Computed values

With PET-OMat-S+D3(BJ) (machine-learned potential), we obtain for C$_2$H$_{12}$F$_6$N$_6$Ti in C2/m a V/N of 9.7 Å^3/atom.
With r²SCAN, we obtain for titanium iron boride (TiFe$_2$B$_2$) in I4/mmm a V/N of 9.7 Å^3/atom.
With PBEsol, we obtain for In3GaBi4 in I-42m a V/N of 36.3 Å^3/atom.
In experiments on Pb4SiO4Br4 (P21/c), the volume is 23.57 Å³/atom (diffraction). Calculations on Pb$_4$SiO$_4$Br$_4$ in P2$_1$/c with r²SCAN yield a V/N of 24.1 Å^3/atom.
With PBEsol, we obtain for lutetium aluminum oxide (LuAlO$_3$) in Imma a V/N of 9.9 Å^3/atom.
With LDA, we obtain for CdSiN$_2$ in R$\bar{3}$m a V/N of 14.6 Å^3/atom.
Calculations on manganese bromide (MnBr$_3$) in P$\bar{1}$ with r2SCAN+U+rVV10 yield a V/N of 27.6 Å^3/atom.
With r²SCAN, we obtain for rubidium palladium fluoride (RbPd$_2$F$_5$) in Imma a V/N of 16.2 Å^3/atom.
Calculations on NaTl2MnBr5 in Cmc21 with r2SCAN+U+rVV10 yield a V/N of 30.5 Å^3/atom.
With PBEsol, we obtain for lithium manganese tin sulfide (Li$_2$MnSnS$_4$) in Pc a V/N of 21.6 Å^3/atom.
Calculations on SrYNO in P4/mmm with TM yield a V/N of 15.9 Å^3/atom.
Calculations on Al4Ti3B4O18 in P21/c (no spin) with r2SCAN+U yield a V/N of 8.9 Å^3/atom.
With r²SCAN, we obtain for the Ir-Cu-Zn compound Ir$_5$CuZn$_6$ in Cmmm a V/N of 13.4 Å^3/atom.
Calculations on Ga2MoWO8F2 in P-4m2 (+1.6% uniaxial strain along [100]) with r2SCAN+D3(BJ) yield a V/N of 13.0 Å^3/atom.
Calculations on sodium vanadium bromide (NaV$_5$Br$_{12}$) in P1 with r2SCAN+U+rVV10 yield a V/N of 26.2 Å^3/atom.
With r²SCAN, we obtain for the Ta-Mn-Pd compound Ta$_2$MnPd$_8$ in C2/m a V/N of 15.4 Å^3/atom.